DFT results

Formula  Symmetry  Theory  Result  observed
Rh₃Tl₂S₂  #166  PBEsol+SOC  unscreened plasma energy ħω_pl 2.9 eV; root-mean-square Fermi velocity 0.28 ×10⁶ m/s; ħω_ln 12 meV; coupling-weighted RMS phonon energy 17 meV; EPC constant λ × second moment of the phonon energy ⟨ω²⟩ 230 meV²; phonon energy at 50% of the integrated e-ph coupling strength λ 11 meV  -
La₃RhIn₃Sn₂  #189  PBEsol+SOC  unscreened plasma energy ħω_pl 2.4 eV; root-mean-square Fermi velocity 0.43 ×10⁶ m/s; N(E_F) for both spins 0.30 per eV per atom; Eliashberg coupling constant λ 0.20; electron-phonon coupling parameter for transport 0.22; λ_tr-weighted median phonon energy 14 meV  -
TiV₃Ga₂C₂  #156  DFT-r2SCAN  unscreened plasma energy ħω_pl 3.0 eV; root-mean-square Fermi velocity 0.31 ×10⁶ m/s; N(E_F) for both spins 0.42 per eV per atom; Eliashberg coupling constant λ 0.25; electron-phonon coupling parameter for transport 0.28; λ_tr-weighted median phonon energy 32 meV  -
NbMo₅  #65  DFT-r2SCAN  plasma energy ħω_p along a 7.7 eV; ħω_p,b 7.4 eV; ħω_p,c 7.4 eV  -
La2MgGa7  P-4m2  DFT-r2SCAN  unscreened plasma energy ħω_pl 4.3 eV; root-mean-square Fermi velocity 0.52 ×10⁶ m/s; N(E_F) for both spins 0.53 per eV per atom; Eliashberg coupling constant λ 0.74; electron-phonon coupling parameter for transport 0.75; λ_tr-weighted median phonon energy 11 meV  -
Pd₂Zn  #62  DFT-r2SCAN  unscreened plasma energy ħω_pl 4.6 eV; root-mean-square Fermi velocity 0.72 ×10⁶ m/s; N(E_F) for both spins 0.23 per eV per atom; Eliashberg coupling constant λ 0.12; electron-phonon coupling parameter for transport 0.12; λ_tr-weighted median phonon energy 13 meV  -
dimolybdenum nitride (Mo₂N)  #59  DFT-r2SCAN  plasma energy ħω_p along a 6.0 eV; ħω_p,b 3.5 eV; ħω_p,c 3.0 eV  -
LaCoNiAs₂  #129  DFT-r2SCAN  plasma energy ħω_p along a 4.4 eV; ħω_p,c 2.3 eV  -
hexagonal Pd2Ge  P-62m  DFT-r2SCAN  unscreened plasma energy ħω_pl 4.9 eV; root-mean-square Fermi velocity 0.82 ×10⁶ m/s; ħω_ln 9.5 meV; coupling-weighted RMS phonon energy 13 meV; EPC constant λ × second moment of the phonon energy ⟨ω²⟩ 55 meV²; phonon energy at 50% of the integrated e-ph coupling strength λ 9.4 meV  -
LaCo2B2  I4/mmm  DFT-r2SCAN  unscreened plasma energy ħω_pl 3.8 eV; root-mean-square Fermi velocity 0.43 ×10⁶ m/s; N(E_F) for both spins 0.40 per eV per atom; Eliashberg coupling constant λ 0.34; electron-phonon coupling parameter for transport 0.34; λ_tr-weighted median phonon energy 20 meV  -
ruthenium dinitride (RuN₂)  #58  DFT-r2SCAN  unscreened plasma energy ħω_pl 4.0 eV; root-mean-square Fermi velocity 0.41 ×10⁶ m/s; ħω_ln 35 meV; coupling-weighted RMS phonon energy 51 meV; EPC constant λ × second moment of the phonon energy ⟨ω²⟩ 1600 meV²; phonon energy at 50% of the integrated e-ph coupling strength λ 32 meV  -
TbAl₂Ge₂  #164  DFT-r2SCAN  unscreened plasma energy ħω_pl 4.8 eV; root-mean-square Fermi velocity 0.80 ×10⁶ m/s; N(E_F) for both spins 0.28 per eV per atom; Eliashberg coupling constant λ 0.32; electron-phonon coupling parameter for transport 0.36; λ_tr-weighted median phonon energy 14 meV  -
NiPd₂Zn₃  #123  DFT-r2SCAN  unscreened plasma energy ħω_pl 6.5 eV; root-mean-square Fermi velocity 0.75 ×10⁶ m/s; N(E_F) for both spins 0.37 per eV per atom; Eliashberg coupling constant λ 0.21; electron-phonon coupling parameter for transport 0.23; λ_tr-weighted median phonon energy 14 meV  -
NbV2C  Cmcm  DFT-r2SCAN  plasma energy ħω_p along a 4.2 eV; ħω_p,b 3.9 eV; ħω_p,c 4.0 eV  -
Heusler MgNi₂In  -  DFT-r2SCAN  unscreened plasma energy ħω_pl 6.6 eV; root-mean-square Fermi velocity 0.66 ×10⁶ m/s; ħω_ln 13 meV; coupling-weighted RMS phonon energy 16 meV; EPC constant λ × second moment of the phonon energy ⟨ω²⟩ 66 meV²; phonon energy at 50% of the integrated e-ph coupling strength λ 14 meV  -
BaNiZn₂  #63  DFT-r2SCAN  plasma energy ħω_p along a 5.0 eV; ħω_p,b 2.8 eV; ħω_p,c 4.3 eV  -
Mo2C  R-3m  DFT-r2SCAN  unscreened plasma energy ħω_pl 6.1 eV; root-mean-square Fermi velocity 0.61 ×10⁶ m/s; N(E_F) for both spins 0.48 per eV per atom; Eliashberg coupling constant λ 0.51; electron-phonon coupling parameter for transport 0.52; λ_tr-weighted median phonon energy 23 meV  Mo2C (Pbcn): electron–phonon coupling constant = 0.51 (polycrystal, by McMillan's formula, inverted McMillan formula)
Y3Cu4Si4  Immm  DFT-r2SCAN  unscreened plasma energy ħω_pl 3.1 eV; root-mean-square Fermi velocity 0.57 ×10⁶ m/s; ħω_ln 20 meV; coupling-weighted RMS phonon energy 25 meV; EPC constant λ × second moment of the phonon energy ⟨ω²⟩ 100 meV²; phonon energy at 50% of the integrated e-ph coupling strength λ 20 meV  -
SrRh₂B₂  #70  DFT-r2SCAN  plasma energy ħω_p along a 2.8 eV; ħω_p,b 2.4 eV; ħω_p,c 1.7 eV  -
BaRh₂P₂  #139  DFT-r2SCAN  unscreened plasma energy ħω_pl 4.3 eV; root-mean-square Fermi velocity 0.47 ×10⁶ m/s; ħω_ln 17 meV; coupling-weighted RMS phonon energy 24 meV; EPC constant λ × second moment of the phonon energy ⟨ω²⟩ 300 meV²; phonon energy at 50% of the integrated e-ph coupling strength λ 18 meV  -
NiAs-type ScTe  P63/mmc  DFT-r2SCAN  plasma energy ħω_p along a 2.6 eV; ħω_p,c 3.9 eV  -
Ti₃TaC₄  #221  DFT-r2SCAN  unscreened plasma energy ħω_pl 5.3 eV; root-mean-square Fermi velocity 0.72 ×10⁶ m/s; N(E_F) for both spins 0.21 per eV per atom; Eliashberg coupling constant λ 0.38; electron-phonon coupling parameter for transport 0.46; λ_tr-weighted median phonon energy 40 meV  -
CrZn₈  #139  DFT-PBEsol  ħω_p (majority spin) 4.8 eV; majority-spin density of states at the Fermi level 0.15 per eV per atom; λ (majority spin) 0.38; spin-resolved λ_tr for the majority channel 0.41; plasma frequency of the minority-spin carriers 3.9 eV; N(E_F) for minority spin 0.16 per eV per atom  -
Sc₅SiSe₄  #87  DFT-r2SCAN  unscreened plasma energy ħω_pl 4.1 eV; root-mean-square Fermi velocity 0.51 ×10⁶ m/s; N(E_F) for both spins 0.50 per eV per atom; Eliashberg coupling constant λ 0.34; electron-phonon coupling parameter for transport 0.42; λ_tr-weighted median phonon energy 21 meV  -